First-principles data

Q: What does DFT (r2SCAN) give for Hf2InN in P63/mmc?
A: The average DOS within approximately ±0.2 eV of the Fermi level is 0.342 states/eV per atom.

Q: What does Boltzmann equation in PET-MAD, on a structure that the potential relaxed and DFT didn't give for Sn4RhRu3Nb4Li3 in P-43m (temperature: 300)?
A: The average κ_L at 300 K (MLIP, BTE) is 5.76 W/m-K, the maximum directional lattice thermal conductivity κ_lat at T = 300 K (BTE with MLIP force constants) is 5.76 W/m-K, the lowest directional lattice thermal conductivity at 300 K from the Boltzmann transport equation with a machine-learning interatomic potential is 5.76 W/m-K, the κ_ph anisotropy ratio (max/min, 300 K, MLFF + BTE) is 1.00, the Tr(κ_L)/3 of the isotope-pure crystal at 300 K from the phonon Boltzmann equation with an ML interatomic potential is 5.88 W/m-K and the average fractional linewidth Γ/ω at T = 300 K from the phonon BTE with an ML potential is 0.81 %.

Q: What does r2SCAN+U give for CrPaZrO6 in P-31c?
A: The Curie point T_c is 6.0 K, the T_ord (mean field) is 7.5 K, the Curie–Weiss temperature is 7.5 K, the magnon bandwidth is 2.0 meV, the magnon stiffness is 6.7 meV Å² and the exchange stiffness A is 0.07 pJ/m.

Task: estimate the DFT (r2SCAN) result for IrScYO6 in P-31c.
Answer: electric field gradient V_zz at O 7.60 ×10²¹ V/m², quadrupole asymmetry parameter for oxygen 0.03, O quadrupolar coupling constant C_Q (absolute value) 4.70 MHz and highest nuclear quadrupole resonance frequency of oxygen 1.41 MHz

Task: estimate the SevenNet-0 (machine-learned potential) result for Cr4N3 in I4/mmm.
Answer: enthalpy of formation -0.5 eV per atom

Task: estimate the DFT (r2SCAN) result for Ir5W4Mg in P4/mmm.
Answer: average volume per atom 15 Å^3/atom

Q: What does DFT (r2SCAN) give for In2AuRh in P4/mmm?
A: The ε_2^inter(3 eV) is 8.9 and the ε_2^inter(5 eV) is 9.1.

Q: What does DFT (r2SCAN) give for Pt2AuIn2 in P4/mbm?
A: The unscreened free-carrier plasma energy ħω_p is 6.17 eV, the minimum Drude plasma frequency over polarization directions is 5.88 eV, the first (lowest) plasmon energy is 10.80 eV, the −ε_1/ε_2 at 633 nm is 0.47, the solar absorptance of an opaque sample is 32 % and the visible light transmission (VLT) through a 10 nm film is 28 %.

Q: What does r2SCAN+U+rVV10 give for V3Na2Br8 in R-3m?
A: The enthalpy of formation is -1.4 eV per atom.

Task: estimate the hybrid DFT (HSE06) result for a (100) film of PdAg3 (about 12 Å thick ({0001} on the underlying hexagonal axes), with Li for the outermost Ag).
Answer: theoretical band gap 0.0 eV

Task: estimate the r2SCAN+rVV10 result for CuPdRh6 in C2/m (remark: doubtful: it includes the strain energy of another functional's geometry).
Answer: enthalpy of formation 0.1 eV per atom

Q: What does PET-OMat-S+D3(BJ) (machine-learned potential) give for a nanosheet of ordered GaTe0.5S0.5 in P63mc (4 layers)?
A: The cleaving energy is 0.3 J/m2.

Task: estimate the DFT (LDA) result for CaCrF6 in R-3m (on the lattice of SrCrF6).
Answer: average DOS within approximately ±0.2 eV of the Fermi level 0.875 states/eV per atom, spin polarization near the Fermi level 100 % and largest single-site spin moment (m_max) 1.873 μ_B

Task: estimate the r2SCAN+U with independent particles and r2SCAN+U's gap, where absorption reaches 1 per μm result for Magnéli phase tetravanadium heptoxide (remark: by direct transitions alone, 0.21 eV above the indirect gap).
Answer: E(α = 1 μm⁻¹) 0.49 eV

Q: What does DFT (r2SCAN) give for Ca46Sc3Al17 in P1?
A: The maximum on-site magnetic moment is 0.43 μ_B, the volume magnetization μ_0M is 0.00 T and the Fermi-level spin polarization magnitude is 0.00 %.

Q: What does r2SCAN+rVV10 give for Ta2InSe4 in Imm2?
A: The real part ε_1 of the complex permittivity for 633 nm light is 9.8 and the ε_2 at 633 nm is 6.4.

Q: What does DFT (r2SCAN) give for Ta3FeS6 in P6322?
A: The Fe-projected ⟨ω_ph⟩ is 154 cm⁻¹, the Ta-projected ⟨ω_ph⟩ is 147 cm⁻¹ and the S-projected ⟨ω_ph⟩ is 311 cm⁻¹.

Task: estimate the r2SCAN+rVV10 result for La5InS4 in I4/m.
Answer: volume-normalised absorption cross-section of a small spherical particle in water over 400–700 nm 29 μm²/μm³ and volume-normalised absorption cross-section of a small spherical particle in water over 700–1350 nm 11 μm²/μm³

Q: What does r2SCAN+rVV10 give for ZnCdTeSe in I212121?
A: The Pugh's ductility index (B/G) is 2.73, the longitudinal wave velocity is 3.73 km s⁻¹, the S-wave velocity V_S is 1.85 km s⁻¹, the average elastic wave velocity v_m is 2.07 km s⁻¹, the Debye temperature is 203 K and the minimum lattice contribution to the thermal conductivity is 0.45 W/m-K.

Q: What does r2SCAN+rVV10 with HSE06 band edges give for cubic AuZn (110) on trigonal HfS2 (0001) (remark: this method failed a lab check: a barrier's change between two metals on one substrate)?
A: The n-type Schottky barrier is 0.23 eV and the p-type Schottky barrier is 1.61 eV.

Q: What does r2SCAN+rVV10 give for a-Se-Ge-Sn (38 at.% Ge and 5 at.% Sn, balance Se) (remark: a learned potential made the glass)?
A: The harmonic vibrational heat capacity per unit mass at 500 K is 0.312 J/g·K and the harmonic vibrational heat capacity per unit mass at 600 K is 0.314 J/g·K.

Q: What does DFT (r2SCAN) give for Ga3AuPd4La2 in P-4m2?
A: The DOS(E_F) is 0.59 per eV per atom.

Experiment gives AgZn (Pm-3m) a volume of 15.72 Å³/atom (diffraction).
Task: estimate the PET-MAD-S 1.6 (machine-learned potential) result for AgZn in P4/nmm.
Answer: average volume per atom 16 Å^3/atom

Q: What does DFT (r2SCAN) give for Ag at an interstitial site (Ag(i)) in a-SnO (atomic ratio Sn:O = 33.3:66.7) (mean over sites) (remark: the same calculation in HSE06 failed its lab check; a learned potential made the glass)?
A: The double donor level (2+/1+) above E_v is 0.51 eV.

When NaMgH3 (Pnma) is measured, the volume is 11.39 Å³/atom (diffraction).
Q: What does HSE06+D3 give for perovskite sodium magnesium hydride?
A: The average volume per atom is 10 Å^3/atom.

Q: What does DFT (r2SCAN) give for AlCrSi in Fdd2?
A: The theoretical energy gap E_g in the insulating spin channel is 0.89 eV.

Task: estimate the DFT-PBEsol result for HfZrO4 in Pmn21 (+1.5% uniaxial strain along [100]).
Answer: theoretical band gap 3.2 eV

Task: estimate the DFT (r2SCAN) result for ScCuEuSeS2 in Cmcm.
Answer: electric field gradient V_zz at Eu 5.08 ×10²¹ V/m², quadrupole asymmetry parameter for europium 0.86, Eu quadrupolar coupling constant C_Q (absolute value) 111 MHz, highest nuclear quadrupole resonance frequency of europium 30.0 MHz, electric field gradient V_zz at Cu 1.89 ×10²¹ V/m² and quadrupole asymmetry parameter for copper 0.50

Q: What does hybrid DFT (HSE06) give for a Sr vacancy (VSr) in strontium hydroxide (Sr(OH)2) in Pnma?
A: The transition level (0/2−) above E_v is 2.26 eV and the transition level (0/2−) below E_c is 3.66 eV.

Q: What does r2SCAN+rVV10 with HSE06 band edges give for Ca on Ag's site in CaAgSbTe3 in P21/m (in the growth that favours it most) (remark: further charges may be stable)?
A: The defect formation energy at the valence band maximum (q = +1) is 0.93 eV and the defect formation energy at the valence band maximum (q = -1) is 3.47 eV.

Task: estimate the r2SCAN+rVV10 result for Ga2MgTe4 in R-3m.
Answer: electron band mass 0.12 m0

Task: estimate the PET-OMat-S (machine-learned potential) result for Co6FePt in Cmmm.
Answer: lowest optical-branch frequency at the BZ center (negative for an imaginary mode) 87.46 cm⁻¹